{"formula": "BaSrF4", "sg": "P4/mmm", "xc": "a hybrid's calculation of manganese's light (HSE06 ΔSCF on r2SCAN+U's structure, scaled to measurement)", "Eem(Mn²⁺) [eV]": 2.39}